Crystal & Symmetry & Case & Method & Remark & Electron effective mass [m_e] & observed \\
\hline
defect chalcopyrite cadmium gallium sulfide & I$\bar{4}$, no. 82 & at 1.5 GPa & DFT (LDA) & - & 0.21 & CdGa2S4 (I-4) at ambient pressure: electron mass 0.21 m_e (single crystal, along c, 10 K, analysis of measured exciton spectra) \\
CaBePH & P3m1 & - & DFT-r2SCAN & - & 0.56 & - \\
berlinite (aluminum orthophosphate) & P3$_1$21, no. 152 & +3% uniaxial strain along [11-20] & GLLB-SC & - & 0.56 & - \\
anatase TiO2 & I41/amd & at 2.5 GPa & GFN1-xTB (tight binding) & doubtful & 1.01 & TiO2 (anatase, I41/amd) at ambient pressure: electron mass 1 m_e (approximate) \\
AuI (aurous iodide) & I4$_1$/amd, no. 141 & - & r2SCAN+D4 & - & 0.25 & - \\
ceria (cerium(IV) oxide) & - & - & WC & doubtful & 2.90 & - \\
CaPb3Te4 & Pm-3m & - & PW91 & - & 0.14 & - \\
InAlGa2O6 & Cm & - & SCAN & - & 0.28 & - \\
HfSn$_2$PtSe$_8$ & C2/m, no. 12 & - & DFT-r2SCAN & doubtful & 0.31 & - \\
TiSiC2 & P3m1 & +1% uniaxial strain along [0001] & DFT (LDA) & doubtful & 0.24 & - \\
PbF2 & Fm-3m & - & optB88-vdW & - & 0.68 & - \\
NaNCO & R3m & -1.5% biaxial strain in the (0001) plane & DFT-PBEsol & - & 0.64 & - \\
ordered CdS$_{0.5}$Se$_{0.5}$ & P$\bar{4}$m2, no. 115 & -2.4% biaxial strain in the (001) plane & DFT-PBE & - & 0.08 & - \\
HgZn$_2$Te$_3$ & I$\bar{4}$m2, no. 119 & - & DFT-r2SCAN & - & 0.07 & - \\
greenockite (cadmium(II) sulfide) & - & at 3 GPa & DFT-r2SCAN & - & 0.15 & CdS (P63mc) at ambient pressure: electron mass 0.21 m_e (average weighted mass) \\
ordered Sc$_{0.5}$Al$_{0.5}$N & R3m, no. 160 & +1.6% uniaxial strain along [1-100], other dimensions held & DFT (LDA) & doubtful: the k-points may have missed a band edge, or a crossing of bands & 1.72 & - \\
Ba$_2$AgSb & Fm$\bar{3}$m, no. 225 & -1% biaxial strain in the (110) plane & DFT-PBE & doubtful: the gap is so narrow that the bands may be inverted & 0.15 & - \\
TlCl & Cmcm & - & HSE06 with spin-orbit coupling where it matters & - & 0.36 & TlCl (phase not stated): electron mass 0.551 m_e (polaron mass, at 5 K or lower, cyclotron resonance) \\
Cu$_2$O (dicopper oxide) & Pn$\bar{3}$m, no. 224 & at 16 GPa & TPSS & - & 0.97 & Cu2O (cuprite, Pn-3m) at ambient pressure: electron mass 0.99 m_e \\
Tl$_2$CaZrS$_4$ & C2/c, no. 15 & - & DFT-r2SCAN & - & 1.94 & - \\
NbS$_2$Br$_2$ & C2/m, no. 12 & - & DFT-r2SCAN & - & 1.27 & - \\
cubic perovskite caesium cadmium fluoride & Pm$\bar{3}$m, no. 221 & - & DFT-PBE & - & 0.41 & - \\
CdAl4As4S & R3m & - & DFT (LDA) & - & 0.12 & - \\
LiMg$_6$CrO$_8$ & P4/mmm, no. 123 & - & DFT-PBE & doubtful: the gap is so narrow that the bands may be inverted & 0.67 & - \\
β-lithium metagallate & - & - & DFT-r2SCAN & - & 0.42 & - \\
GeSi$_2$N$_4$ & Pm, no. 6 & +1.2% biaxial strain in the (100) plane & DFT-PBE & - & 0.40 & - \\
chalcopyrite-type LiPN$_2$ & - & +2% uniaxial strain along [100] & AM05 & - & 0.46 & - \\
β-carborundum & - & +2% uniaxial strain along [110] & DFT (LDA) & - & 0.29 & unstrained SiC (zincblende, F-43m): electron mass 0.31 m_e \\
GaAs (gallium monoarsenide) & - & at 2 GPa & RPBE & - & 0.04 & GaAs (zinc blende, F-43m) at ambient pressure: electron mass 0.067 m_e (0 K) \\
Mn$_3$GeTe$_4$ & R$\bar{3}$m, no. 166 & - & r2SCAN+rVV10 & - & 1.00 & - \\
rock-salt CaS & Fm-3m & - & DFT-PBE & - & 0.42 & - \\
ordered Mg$_{0.5}$Zn$_{0.5}$Se & P3m1, no. 156 & - & DFT-PBE & - & 0.13 & - \\